With DFT (r2SCAN), we obtain for rhombohedral Ti-V-Sn compound Ti3V3Sn2 in R32, No. 155 a log moment slope with log volume of 2.04. Calculations on V2MnCo3Ga2 in Pn-3m with DFT (r2SCAN) yield a log moment slope with log volume of 2.57 and a hydrostatic bulk modulus of 175 GPa. With DFT (r2SCAN), we obtain for tetragonal Ta-V-Pt compound TaV5Pt2 in P-4m2, No. 115 a log moment slope with log volume of 4.03 and a hydrostatic bulk modulus of 209 GPa. Calculations on cubic barium calcium palladium oxide (Ba2CaPdO6) in Fm-3m, No. 225 with DFT (r2SCAN) yield a log moment slope with log volume of 0.16. With DFT (r2SCAN), we obtain for FeNi4Zn3 in P4/mmm a log moment slope with log volume of 0.95 and a hydrostatic bulk modulus of 165 GPa. With DFT (r2SCAN), we obtain for rhombohedral AgAl3(BO3)4 in R32, No. 155 a log moment slope with log volume of 0.16 and a hydrostatic bulk modulus of 169 GPa. Calculations on hexagonal samarium manganese germanide (SmMn6Ge6) in P6/mmm, No. 191 with DFT (r2SCAN) (remark: 4f moments left out) yield a log moment slope with log volume of 1.10 and a hydrostatic bulk modulus of 126 GPa. With DFT (r2SCAN), we obtain for triclinic chromium vanadium selenide (CrV3Se6) in P-1, No. 2 a log moment slope with log volume of 0.52 and a hydrostatic bulk modulus of 60.5 GPa. With DFT (r2SCAN), we obtain for D019 Fe3Ga in P63/mmc a log moment slope with log volume of 0.65 and a hydrostatic bulk modulus of 152 GPa. With DFT (r2SCAN), we obtain for tetragonal Hf-V-In compound Hf2VIn in P4/mmm, No. 123 a log moment slope with log volume of 1.19 and a hydrostatic bulk modulus of 116 GPa. Calculations on tetragonal Y-Hf-Co compound YHfCo2 in P4/mmm, No. 123 with DFT (r2SCAN) yield a log moment slope with log volume of 1.52 and a hydrostatic bulk modulus of 111 GPa. Calculations on rhombohedral La-Ta-Fe compound LaTa2Fe9 in R-3m, No. 166 with DFT (r2SCAN) yield a log moment slope with log volume of 1.01 and a hydrostatic bulk modulus of 149 GPa. With r2SCAN+U, we obtain for monoclinic magnesium nickel gold oxide (MgNiAu2O6) in C2/c, No. 15 a log moment slope with log volume of 0.99 and a hydrostatic bulk modulus of 118 GPa. With DFT (r2SCAN), we obtain for cubic mercury chromium selenide (HgCr2Se4) in Fd-3m, No. 227 a log moment slope with log volume of 0.47 and a hydrostatic bulk modulus of 72.4 GPa. Experiment gives it a bulk modulus of 77.7 GPa (powder, high-pressure equation of state). Calculations on orthorhombic Fe-Pt-Zn compound FePt2Zn in Pmmm, No. 47 with DFT (r2SCAN) yield a log moment slope with log volume of 0.26 and a hydrostatic bulk modulus of 207 GPa. Calculations on monoclinic iron nickel phosphide (FeNiP4) in P2/m, No. 10 with DFT (r2SCAN) yield a log moment slope with log volume of 2.09 and a hydrostatic bulk modulus of 156 GPa. With r2SCAN+rVV10, we obtain for hexagonal holmium cobalt telluride (Ho6CoTe2) in P-62m, No. 189 (remark: 4f moments left out) a log moment slope with log volume of 3.97 and a hydrostatic bulk modulus of 64.1 GPa. Calculations on Sr4Ru6O18F in I23 with DFT (r2SCAN) yield a log moment slope with log volume of 1.11 and a hydrostatic bulk modulus of 115 GPa. With DFT (r2SCAN), we obtain for tetragonal Mn-Ru-Ir compound Mn6RuIr in P4/m, No. 83 a log moment slope with log volume of 0.80 and a hydrostatic bulk modulus of 131 GPa. With DFT (r2SCAN), we obtain for cubic nickel gallium boride (Ni21Ga2B6) in Fm-3m, No. 225 a log moment slope with log volume of 2.96 and a hydrostatic bulk modulus of 240 GPa. With DFT (r2SCAN), we obtain for Mn3Sn in Fm-3m a log moment slope with log volume of 0.66 and a hydrostatic bulk modulus of 76.7 GPa. When Mn3Sn (hexagonal kagome, antiferromagnetic, P63/mmc) is measured, the bulk modulus is 64.5 GPa (single crystal, 300 K, resonant ultrasound spectroscopy). Calculations on monoclinic Fe-Pd-In compound Fe2Pd8In in C2/m, No. 12 with DFT (r2SCAN) yield a log moment slope with log volume of 0.23 and a hydrostatic bulk modulus of 168 GPa. With DFT (r2SCAN), we obtain for Y2Ga in Pnma a log moment slope with log volume of 0.37 and a hydrostatic bulk modulus of 57.2 GPa. Calculations on cubic Nb-Ni-Ir compound NbNi4Ir in F-43m, No. 216 with DFT (r2SCAN) yield a log moment slope with log volume of 1.73 and a hydrostatic bulk modulus of 261 GPa. Calculations on orthorhombic nickel vanadium oxide (NiVO4) in Cmcm, No. 63 with r2SCAN+U yield a log moment slope with log volume of 1.21 and a hydrostatic bulk modulus of 89.1 GPa. With DFT (r2SCAN), we obtain for monoclinic Sr-Rh-Sn compound Sr4RhSn in C2/c, No. 15 a log moment slope with log volume of -0.99 and a hydrostatic bulk modulus of 21.8 GPa. Calculations on monoclinic titanium selenide (Ti3Se4) in C2/m, No. 12 with DFT (r2SCAN) yield a log moment slope with log volume of 1.87 and a hydrostatic bulk modulus of 68.3 GPa. Calculations on tetragonal lanthanum manganese palladium germanide (LaMnPdGe2) in I-4m2, No. 119 with DFT (r2SCAN) yield a log moment slope with log volume of 0.29 and a hydrostatic bulk modulus of 99.8 GPa. Calculations on orthorhombic Eu-Rh-In compound EuRhIn in Pnma, No. 62 with DFT (r2SCAN) yield a log moment slope with log volume of 0.06 and a hydrostatic bulk modulus of 77.3 GPa. With DFT (r2SCAN), we obtain for tetragonal Mn-Ga compound MnGa in I41/amd, No. 141 a log moment slope with log volume of 0.67 and a hydrostatic bulk modulus of 109 GPa. With DFT (r2SCAN), we obtain for tetragonal lanthanum magnesium silicide (LaMgSi) in P4/nmm, No. 129 a log moment slope with log volume of 0.65 and a hydrostatic bulk modulus of 62.0 GPa. With DFT (r2SCAN), we obtain for Gd2B5 in P21/c a log moment slope with log volume of 0.02 and a hydrostatic bulk modulus of 126 GPa.